Computed values

r2SCAN+U gives MnNi₂Na₂Cl₈ [C2/m, no. 12] a maximum local magnetic moment of 4.49 μ_B, a saturation magnetic polarisation Js of 0.00 T and an energetic preference for ferromagnetism over the lowest-lying alternative ordering of -1 meV per magnetic atom.

r2SCAN predicts that Rb2NaGdF6 [I4/m] (remark: the magnetic order is undecided) has a magnetic moment of 0.70 μB/atom.

PBEsol predicts that delafossite CuInO2 [R-3m] (at 1.5 GPa) (remark: without LO-TO splitting) has a highest optical phonon frequency at Γ of 670 cm-1. In the lab, CuInO2 (3-layer polytype, R-3m) at ambient pressure shows a highest zone-centre phonon of 678 cm⁻¹ (powder, Raman).

HSE06 predicts that CaSrSi₂N₄ [P2₁, no. 4] has a computed minimum direct band gap of 4.79 eV.

PBE gives TlNd [I4₁/amd, no. 141] (remark: 4f moments left out) a magnetic moment of 0.00 μB/atom.

GW (G0W0 from r2SCAN) predicts that ScSBr [Pmmn, no. 59] has a computed band gap of 3.90 eV.

PBEsol gives rutile germanium(IV) oxide (at 3 GPa) a me* of 0.24 m_e.

PBE+U gives RhFeO₃ [P6₃/mmc, no. 194] a computed minimum direct band gap of 0.66 eV.

r2SCAN+D4 predicts that UHg₂O₄ [P2/m, no. 10] has an average volume per atom of 18.0 A^3/atom.

PBEsol gives WMnSrBaO₆ [R3̄m, no. 166] (2/2 superlattice) a computed band gap of 0.00 eV.

r2SCAN predicts that TaB2C [Pmma] has a theoretical density of 9.86 g/cm³, an energy relative to competing phases of 496 meV/atom, a cohesive energy per atom of 7.01 eV atom⁻¹ and a total DOS at the Fermi energy of 0.30 per eV per atom.

r2SCAN predicts that NiBa₂H₆ [Cmce, no. 64] has an energy relative to competing phases of -29 meV/atom.

PBE gives NaSnO(AsO4) [C2/c] a theoretical density of 4.62 g/cm³, an energy relative to competing phases of -29 meV/atom and a cohesive energy per atom of 4.40 eV atom⁻¹.

HSE06 gives GaGe2BiSe5 [P3m1] (on the lattice of ScGe2BiSe5) a computed band gap of 0.00 eV.

r2SCAN+U gives Na4Fe5O10 [P1] a theoretical density of 4.18 g/cm³ and an energy relative to competing phases of 28 meV/atom.

HSE06 with spin-orbit coupling where it matters gives Cd₂GeSe₄ [I4̄2m, no. 121] a me* of 0.20 m_e.